First-principles data

compound  space group  method  magnetization M [μB/atom]  observed
V₃Cu  Pm3̄n  r2SCAN  0.4  -
CePd₂P₂  I4/mmm  r2SCAN  0.2  saturation moment per atom = 0.328 μB (ThCr2Si2-type tetragonal, single crystal, 2 K, SQUID magnetization)
silicon monoselenide  Cmc2₁  rev-vdW-DF2  0.0  -
rhombohedral perovskite lanthanum chromium oxide  -  LDA  0.0  -